DFT (r2SCAN) predicts that La₆Co₂Al [Immm, #71] has an E above hull of 28 meV per atom, an atomization energy per atom of 4.20 eV per atom, a DOS at the Fermi level of 0.88 per eV per atom, a γ_band of 18.72 mJ/(mol K²) and a density of 6.37 g/cm3.

PBEsol+DMFT predicts that Ti₂TaV₃C₄ [P-3m1, #164] (at a pressure of 8 GPa) has a Sommerfeld parameter γ of 20.96 mJ/(mol K²).

DFT (r2SCAN) predicts that VCr7 [I4/mmm] has an E above hull of 12 meV per atom, an atomization energy per atom of 3.62 eV per atom, a DOS at the Fermi level of 0.43 per eV per atom, a γ_band of 8.08 mJ/(mol K²) and a density of 6.65 g/cm3.

DFT (r2SCAN) gives Mg₂In₂Sn₃ [Cmmm, #65] an E above hull of 144 meV per atom, an atomization energy per atom of 2.54 eV per atom, a DOS at the Fermi level of 0.43 per eV per atom, a γ_band of 7.00 mJ/(mol K²), a density of 6.00 g/cm3 and a heat of formation with spin-orbit effects included of 0.033 eV per atom.

DFT (r2SCAN) predicts that Hf₄Ge₂CN [P-3m1, #164] has an E above hull of 94 meV per atom, an atomization energy per atom of 6.74 eV per atom, a DOS at the Fermi level of 0.35 per eV per atom, a γ_band of 6.64 mJ/(mol K²), a density of 11.86 g/cm3 and a heat of formation with spin-orbit effects included of -1.036 eV per atom.

DFT (r2SCAN) gives CdBeSe₂ [Cm, #8] a heat capacity Cv at 50 K of 30.0 J/(mol K), a heat capacity Cv at 100 K of 56.4 J/(mol K), a heat capacity Cv at 200 K of 80.0 J/(mol K), a heat capacity Cv at 298 K of 89.2 J/(mol K), a heat capacity Cv at 600 K of 96.8 J/(mol K) and a heat capacity Cv at 1000 K of 98.8 J/(mol K).

DFT (r2SCAN) gives SrMgGa₂Al₂ [P-3m1, #164] an E above hull of 81 meV per atom, an atomization energy per atom of 3.01 eV per atom, a DOS at the Fermi level of 0.45 per eV per atom, a γ_band of 6.30 mJ/(mol K²) and a density of 3.91 g/cm3.

DFT (r2SCAN) gives Sc₄TiN₄ [I4/m, #87] a heat capacity Cv at 50 K of 8.1 J/(mol K), a heat capacity Cv at 100 K of 51.3 J/(mol K), a heat capacity Cv at 200 K of 133.2 J/(mol K), a heat capacity Cv at 298 K of 172.8 J/(mol K), a heat capacity Cv at 600 K of 209.7 J/(mol K) and a heat capacity Cv at 1000 K of 218.7 J/(mol K).

DFT (r2SCAN) predicts that wurtzite GaN [P6₃mc, #186] has a vib. entropy (50 K) of 1.2 J/(mol K), a vib. entropy (100 K) of 6.4 J/(mol K), a vib. entropy (200 K) of 19.6 J/(mol K), a vib. entropy (298 K) of 31.8 J/(mol K), a vib. entropy (600 K) of 60.4 J/(mol K) and a vib. entropy (1000 K) of 84.2 J/(mol K). In the lab, it shows a standard entropy of 36.5 J/(mol K) (powder, 298 K, heat-capacity calorimetry).

DFT (r2SCAN) predicts that ZrIn₂Sb [P4mm, #99] has an E above hull of 113 meV per atom, an atomization energy per atom of 3.58 eV per atom, a DOS at the Fermi level of 0.41 per eV per atom, a γ_band of 3.84 mJ/(mol K²), a density of 7.73 g/cm3 and a heat of formation with spin-orbit effects included of -0.324 eV per atom.

r²SCAN+rVV10 gives CsAuSb₂ [C2/m, #12] an E above hull of 26 meV per atom, an atomization energy per atom of 2.92 eV per atom, a DOS at the Fermi level of 0.03 per eV per atom, a γ_band of 0.32 mJ/(mol K²), a density of 6.51 g/cm3 and a heat of formation with spin-orbit effects included of -0.365 eV per atom.

a learned potential, harmonic, on a structure that the potential relaxed and DFT didn't gives SiNCl [Pca2₁, #29] (element: N) an upper-to-lower edge frequency ratio of the lowest phonon band gap (machine-learning potential, 1 if no gap) of 1.27, a zero-point energy from a machine-learned potential of 88.1 meV per atom, a harmonic lattice entropy at 298 K from ML force field phonons of 53.4 J/(mol K) and an average vibrational frequency of N from a machine-learning potential of 697 cm⁻¹.

r²SCAN+rVV10 gives InSbSe₄ [P2/m, #10] an E above hull of 67 meV per atom, an atomization energy per atom of 3.05 eV per atom, a DOS at the Fermi level of 0.10 per eV per atom, a γ_band of 1.50 mJ/(mol K²), a density of 5.88 g/cm3 and a heat of formation with spin-orbit effects included of -0.340 eV per atom.

r²SCAN, harmonic, at constant volume gives B₄C [Cm, #8] a lattice specific heat at 298 K in the harmonic approximation (r2SCAN) of 51.0 J/(mol K). In the lab, B4C (R-3m) shows a heat capacity of 53.1 J/(mol K) (298 K).

r²SCAN+rVV10 predicts that amorphous C40Si31H29 at 1.736 g/cm³ (remark: a learned potential made the glass) has a phonon entropy at 300 K of 1.068 k_B per atom and an energy of zero-point motion of 155 meV per atom.

DFT (r2SCAN) gives MgZn₁₁Ga [C2/m, #12] an E above hull of 61 meV per atom, an atomization energy per atom of 1.58 eV per atom, a DOS at the Fermi level of 0.24 per eV per atom, a γ_band of 7.5 mJ/(mol K²) and a density of 6.82 g/cm3.

DFT (r2SCAN) gives Zr₄Rh₃Au [Imm2, #44] an E above hull of 0.0 meV per atom, an atomization energy per atom of 6.12 eV per atom, a DOS at the Fermi level of 0.81 per eV per atom, a γ_band of 15.36 mJ/(mol K²), a density of 9.67 g/cm3 and a heat of formation with spin-orbit effects included of -0.818 eV per atom.

r²SCAN, quasi-harmonic to first order, at constant pressure, with the electrons' part, if any gives NaN3 [Pa-3] a Cp(300 K) from r2SCAN of 74.8 J/(mol K). When NaN3 (R-3m) is measured, the heat capacity is 76.6 J/(mol K) (298 K).

r²SCAN+U predicts that Ba₂Co₄O₇Cl [P-1, #2] has an E above hull of 23 meV per atom, a DOS at the Fermi level of 0.30 per eV per atom, a γ_band of 9.8 mJ/(mol K²) and a density of 5.04 g/cm3.

r²SCAN+U predicts that TiV₃O₈ [P1, #1] has a heat capacity Cv at 50 K of 17 J/(mol K), a heat capacity Cv at 100 K of 72 J/(mol K), a heat capacity Cv at 200 K of 166 J/(mol K), a heat capacity Cv at 298 K of 217 J/(mol K), a heat capacity Cv at 600 K of 272 J/(mol K) and a heat capacity Cv at 1000 K of 289 J/(mol K).

PBEsol+DMFT gives Ta₂MnOs [P4/mmm, #123] a Sommerfeld parameter γ of 13.564 mJ/(mol K²).

r²SCAN+U predicts that Sr₆Ca₂Mn₅Fe₃O₂₄ [P2, #3] has an E above hull of 38 meV per atom, a DOS at the Fermi level of 0.08 per eV per atom, a γ_band of 7.6 mJ/(mol K²) and a density of 5.40 g/cm3.

r²SCAN+rVV10 gives HfTi₂Te₆ [P-31m, #162] an E above hull of 10 meV per atom, an atomization energy per atom of 4.38 eV per atom, a DOS at the Fermi level of 0.37 per eV per atom, a γ_band of 7.74 mJ/(mol K²), a density of 6.74 g/cm3 and a heat of formation with spin-orbit effects included of -0.867 eV per atom.

PBEsol+DMFT predicts that Ti₂FeIr [Fm-3m, #225] has a Sommerfeld parameter γ of 22.256 mJ/(mol K²).